compound	cell volume V (lab-measured) [Å³]
BaRh2Ge4S6 (Pbca, Z = 4, powder XRD)	1022
TbVO4 (I41/amd, 24 atoms per cell, diffraction)	322.6
KCl (Fm-3m, 8 atoms per cell, 298 K, diffraction)	248.6
VO2 (P42/mnm, 6 atoms per cell, diffraction)	58.6
ThSiO4 (I41/amd, 24 atoms per cell, diffraction)	321.5
Li3ScB2O6 (P21/c, 24 atoms per cell, 293 K, diffraction)	232.5
CeAsO4F (Pnma, Z = 4, 120 K, diffraction)	401.2
ZnSc2S4 (cubic spinel, Fd-3m, Z = 8, powder X-ray diffraction)	1151
GdNiAl4 (Cmcm, 24 atoms per cell, single crystal, 293 K, single-crystal X-ray diffraction)	419.3
FeO (R-3m, hexagonal axes, Z = 3, 12 K, diffraction)	60.22
SrC2N2O2 (R3c, hexagonal axes, Z = 18, diffraction)	1547
ThRh3 (AuCu3 type, Pm-3m, 4 atoms per cell, polycrystal, 298 K, about 2% off stoichiometry, Rh-poor, X-ray powder diffraction)	69.43